Compound & Symmetry & System & Functional & Remark & Computed smallest direct gap [eV] & experimental value \\
\hline
LiInSi & F$\bar{4}$3m, #216 & - & DFT-HSE06 & - & 1.347 & - \\
ordered InTe$_{0.5}$Se$_{0.5}$ & R3m, #160 & isolated sheet, thickness of 3 layers & PW91 & - & 0.596 & - \\
YScGa$_2$N$_4$ & P4mm, #99 & - & DFT-PBEsol & - & 0.407 & - \\
NaCl-type sodium bromide & - & - & GW (G₀W₀@LDA) & - & 6.573 & band gap = 7.1 eV \\
hexagonal La2O2S & P-3m1 & - & DFT-PBEsol & - & 3.186 & - \\
Al2AsSb & P-4m2 & +0.75% biaxial strain in the (001) plane & DFT-HSE06 & - & 1.319 & - \\
PbTiO$_3$ (lead titanate) & P4mm, #99 & - & r2SCAN0 & - & 4.536 & - \\
wurtzite GeC & P63mc & +2% biaxial strain in the (0001) plane, other dimensions held & AM05 & - & 2.319 & - \\
ordered In$_{0.5}$Al$_{0.5}$N & P3m1, #156 & under biaxial strain of +1.6% in the (0001) plane, other dimensions fixed & HSE06@PBE & - & 1.976 & In0.5Al0.5N (alloy, wurtzite, P63mc): optical gap = 2.56 eV (film, sputtered on sapphire, degenerate n-type 10^20-10^21 cm-3, Burstein-Moss shifted) \\
perovskite KZnF3 & Pm-3m & - & GW (G₀W₀@PBEsol) & - & 9.165 & - \\
rock-salt sodium chloride & - & under uniaxial strain of +1.6% in the [110] direction, other dimensions fixed & HSE06@PBE & - & 6.393 & unstrained NaCl (Fm-3m): band gap = 8.5 eV \\
wurtzite AlN & P63mc & +3% uniaxial strain along [11-20] & DFT-HSE06 & - & 5.305 & unstrained AlN (wurtzite, P63mc): band gap = 6.2 eV (298 K) \\
BaMg$_2$As$_2$ & P$\bar{3}$m1, #164 & same cell size and shape as BaMg$_2$Sb$_2$ & PBE0@PBE & - & 2.061 & - \\
BaAg2SnSe4 & I222 & (010) surface, 3.9 Å film & HSE06@PBE & - & 2.830 & - \\
BAlN$_2$ & P$\bar{4}$m2, #115 & - & DFT-PBEsol & - & 2.951 & - \\
GaAl$_2$P$_3$ & I$\bar{4}$m2, #119 & - & HSE06@PBE & - & 2.603 & - \\
ordered CdS$_{0.5}$Se$_{0.5}$ & P3m1, #156 & - & DFT-PBE & - & 0.786 & - \\
MgGe$_2$O$_3$ & P4mm, #99 & same cell size and shape as MgSn$_2$O$_3$ & DFT-r2SCAN & - & 1.943 & - \\
rock-salt strontium sulfide & Fm$\bar{3}$m, #225 & +2.4% strain applied along the [111] axis & DFT (LDA) & - & 2.620 & unstrained SrS (NaCl structure, Fm-3m): smallest direct gap = 4.83 eV (2 K, at X) \\
GaAl$_2$N$_3$ & I4/mmm, #139 & +3% strain applied along the [100] axis & HSE06@PBE & - & 4.233 & GaAl2N3 (alloy, P63mc): band gap = 4.87 eV (film, optical transmittance and reflectance) \\
B3N2As & I-4m2 & - & HSE06@PBE & - & 1.825 & - \\
AlH3 & R-3c & +2% biaxial strain in the (10-10) plane, other dimensions held & DFT (LDA) & - & 2.132 & unstrained AlH3 (R-3c): optical gap = 3.72 eV (powder, UV-vis diffuse reflectance absorption edge) \\
cubic diamond (carbon) & - & under an applied pressure of 5 GPa & GW (G₀W₀@PBE) & - & 7.415 & C (diamond, Fd-3m) at ambient pressure: smallest direct gap = 7.3 eV (Γ25'v to Γ15c) \\
R8 silicon(10$\bar{1}$1) & R$\bar{3}$, #148 & H-passivated thin film, t = 15.1 Å & LAK & - & 1.080 & bulk Si (diamond structure, Fd-3m): smallest direct gap = 3.35 eV (at Gamma point) \\
HfNiGe & F$\bar{4}$3m, #216 & -3.6% (001) biaxial strain & HSE03 & - & 1.249 & - \\
RbBiS$_2$ & R$\bar{3}$m, #166 & - & HSE06@PBE & - & 2.433 & - \\
BaCd$_2$P$_2$ & P$\bar{3}$m1, #164 & - & HSE06@PBE & - & 1.561 & band gap = 1.46 eV (powder, photoluminescence) \\
phenacite-type germanium nitride(0001) & - & film 4.7 angstroms in thickness & PBE0@PBE & - & 2.104 & - \\
beta-cristobalite silica & I$\bar{4}$2d, #122 & under biaxial strain of -4.5% in the (110) plane, other dimensions fixed & optB88-vdW & - & 6.824 & unstrained SiO2 (P42/mnm): optical gap = 8.75 eV (single crystal, 290 K, optical absorption threshold) \\
HAlO$_2$ & - & isolated sheet, uniaxially strained in-plane by +2.4%, normal to a shortest lattice vector, remaining dimensions unchanged & HSEsol & doubtful: the run may have ended in a false, metastable or unconverged electronic or spin state & 5.904 & - \\
hexagonal Li3P & P63/mmc & +1.5% biaxial strain in the (11-20) plane, other dimensions held & GW (G₀W₀@PBE) & - & 2.901 & - \\
ordered AlSb$_{0.75}$As$_{0.25}$ & Amm2, #38 & - & DFT-PBEsol & - & 0.455 & - \\